First-principles data

Within HSE06, tetragonal Ge₄Ni₂TiZr (#99) (at 20 GPa) is found to have a calculated band-gap energy of 0.00 eV.
a (001)-oriented monoclinic Ca₄F₂O₃ surface (#12) (film thickness 14.3 Å) was studied in r2SCAN+D4, where its calculated band-gap energy equals 4.49 eV.
TiCoNiAl3 (I4/mmm) was studied in PBEsol+SOC, where its calculated band-gap energy equals 0.00 eV.
Within vdW-DF2, VMoB3 (Amm2) (1 + 1 superlattice) is found to have a calculated band-gap energy of 0.00 eV.
Within HSE06, tetragonal As₂NbSn₂Ti (#99) (+4.5% (001) biaxial strain) is found to have a calculated band-gap energy of 0.00 eV.
Within SOGGA11-X, rhombohedral CaMgS₂ (#166) is found to have a calculated band-gap energy of 5.72 eV.
orthorhombic BiInO₃ (#62) was studied in HSE06, where its calculated band-gap energy equals 3.69 eV.
Within PBEsol+D3(BJ), monoclinic AsCd₂HgI₃ (#6) is found to have a calculated band-gap energy of 0.93 eV.
HgZn3SeTe3 (R3m) (at 3 GPa) was studied in HSE06, where its calculated band-gap energy equals 0.79 eV.
orthorhombic Nb₂Ti (#63) ((100) plane strained biaxially by +2%, remaining dimensions unchanged) was studied in HSE06, where its calculated band-gap energy equals 0.00 eV.
monoclinic CaLiN₃Np (#11) was studied in HSE06, where its calculated band-gap energy equals 2.44 eV.
Within HSE06, cubic Cl₃CrIn (#221) is found to have a calculated band-gap energy of 0.00 eV.
Within r2SCAN, tetragonal O₇RuSr₃Ti (#107) is found to have a calculated band-gap energy of 0.00 eV.
An atomically thin sheet of trigonal Br₆Li₂Pt (#162) (layer count 1) was studied in HSE12s, where its calculated band-gap energy equals 3.19 eV.
orthorhombic CuCNH₂S₂ (#19) was studied in HSE06, where its calculated band-gap energy equals 2.74 eV.
triclinic Cd₈Hg₇OsS₈Te₈ (#1) was studied in HSE06, where its calculated band-gap energy equals 0.53 eV.
rhombohedral Ag₃IS (#146) was studied in HSE06, where its calculated band-gap energy equals 1.52 eV. Experimentally, Ag3IS (β, Pm-3m) has an optical gap of 1.11 eV (298 K, annealed, photoacoustic spectroscopy).
rhombohedral CdO₆SnZn₃ (#160) (+4.5% [11̄00]/[0001] shear strain) was studied in HSE06, where its calculated band-gap energy equals 1.30 eV.
Within HISS, the (010) surface of Sc2V2O7 (C2/m) (4.4 Å film) (remark: doubtful: the cells may differ in a second way, such as a distortion that only some of them made, so their differences needn't come from the stated change) is found to have a calculated band-gap energy of 3.43 eV.
monoclinic GePdS₂Se (#12) was studied in rVV10, where its calculated band-gap energy equals 0.89 eV.
Within HSE06, tetragonal AsCuGa₂S₂ (#119) is found to have a calculated band-gap energy of 1.14 eV.
rhombohedral LaGaO3 (R-3c) was studied in HSE06, where its calculated band-gap energy equals 5.47 eV. Measurements on LaGaO3 (Pnma) find a band gap of 4.4 eV.
Within r2SCAN, hexagonal AsCuSr (#194) (remark: doubtful: the gap is so narrow that the bands may be crossed or inverted) is found to have a calculated band-gap energy of 0.10 eV.
Within r2SCAN, orthorhombic N₃Nb₂ (#71) is found to have a calculated band-gap energy of 0.00 eV.